## In3C2 (Pmmm)
r2SCAN results
density: 6.25 g/cm³
cohesive energy: 4.38 eV/atom
states at Fermi level: 0.304 per eV per atom

## CsLaCdS₃ (Cmcm, No. 63)
r²SCAN+rVV10 results
band centre from the valence band top (filled shells, Cd 4d): -7.54 eV
electrons per atom (filled shells, S 3p): 5.0
band centre from the valence band top (filled shells, S 3p): -1.19 eV

## ScZnInGa (Pmmm, No. 47)
r2SCAN results
field gradient Vzz (Sc): -0.54 ×10²¹ V/m²
field gradient's asymmetry (Sc): 0.87
quadrupole coupling size (Sc): 2.87 MHz
highest NQR line (Sc): 0.565 MHz
field gradient Vzz (Zn): 2.72 ×10²¹ V/m²
field gradient's asymmetry (Zn): 0.37

## lead(II) oxide (Pnma, No. 62), -3% biaxial strain in the (100) plane
HSE06 results
calculated smallest direct gap: 2.619 eV
experiment: unstrained PbO (P4/nmm): smallest direct gap = 2.84 eV (300 K, optical absorption)

## Ba₂MnZn₂As₂O₂(101) surface (I4/mmm, No. 139), outermost layer a half-occupied layer of MnO, subsurface As
r2SCAN results
surface energy: 0.8 J/m²

## CaLu₂Ru (P4/mmm, No. 123)
HSE06 results
remark: doubtful
mean Fermi velocity: 4.902 10⁵ m/s

## Hf3ZrMo6Cr2 (R3m)
BEEF-vdW results
density of states within about 0.4 eV of the Fermi level: 0.684 states/eV per atom

## MgV2O6 (Amm2)
r2SCAN results
calculated least direct gap slope with log volume: -0.60 eV
hydrostatic bulk modulus: 63.4 GPa

## BaPd₃Ag₂ (P6/mmm, No. 191)
r2SCAN results
states at the Fermi level per eV per atom of its element (Ba 5d): 0.15
states at the Fermi level per eV per atom of its element (Pd 4d): 0.35
states at the Fermi level per eV per atom of its element (Ag 4d): 0.031

## C₇H₆Cl₄N₂O₂ (Cc, No. 9), at 4 GPa
r²SCAN+D3(BJ) results
mean electron effective mass: 2.36 electron masses

## ScZr₂Ni₄Si₄ (Immm, No. 71)
r2SCAN results
elastic constant (C11): 308 GPa
elastic constant (C12): 112 GPa
elastic constant (C13): 97.2 GPa
elastic constant (C22): 284 GPa
elastic constant (C23): 84.8 GPa
elastic constant (C33): 336 GPa

## MnTi(BO3)2 (R-3)
r²SCAN+U results
field gradient Vzz (Mn): -1.57 ×10²¹ V/m²
field gradient's asymmetry (Mn): 0.00
quadrupole coupling size (Mn): 12.6 MHz
highest NQR line (Mn): 3.77 MHz
field gradient Vzz (Ti): -1.28 ×10²¹ V/m²
field gradient's asymmetry (Ti): 0.00

## Cs4KLiFe2F12 (R-3m)
r²SCAN+U results
electrons per atom (filled shells, F 2p): 5.8
band centre from the valence band top (filled shells, F 2p): -1.83 eV

## RbTiCdAs2 (Ibca)
r2SCAN results
net magnetic moment: 0.0 μB per atom

## K₃HgF₆ (P2₁/c, No. 14)
r2SCAN results
site moments (Hg): 0.34 μB

## Ta₃PdNi₂ (P4/mmm, No. 123)
SOGGA11 results
remark: doubtful
density of states within about 0.2 eV of the Fermi level: 0.998 states/eV per atom